DFT results

crystal, space group, case, theory, result, experiment
WFe2Ni, P4/mmm, at a pressure of 2.5 GPa, PBEsol+DMFT, electronic heat capacity coefficient γ 21.092 mJ/(mol K²), -
tri-alpha-PbO2-type ZnTa2O6, -, -, r²SCAN, volume at 300 K 11.42 Å³/atom; density at 300 K 8.45 g/cm³; static bulk modulus 181 GPa; bulk modulus at 0 K 177 GPa; bulk modulus at 300 K 174 GPa; heat capacity at constant pressure at 300 K 171.9 J/(mol K), volume = 11.32 Å³/atom (diffraction)